Simulation summary

| Crystal | Space group | Theory | Volume at 300 K with vibrations by r2SCAN [Å³ per atom] | lab value |
|---|---|---|---|---|
| ScTi3N4 | R-3m | r²SCAN, at 300 K with vibrations | 9.99 | - |
| Ga3IrEu2 | P63/mmc | r²SCAN, at 300 K with vibrations | 20.10 | volume 20.23 Å³/atom (293 K, diffraction) |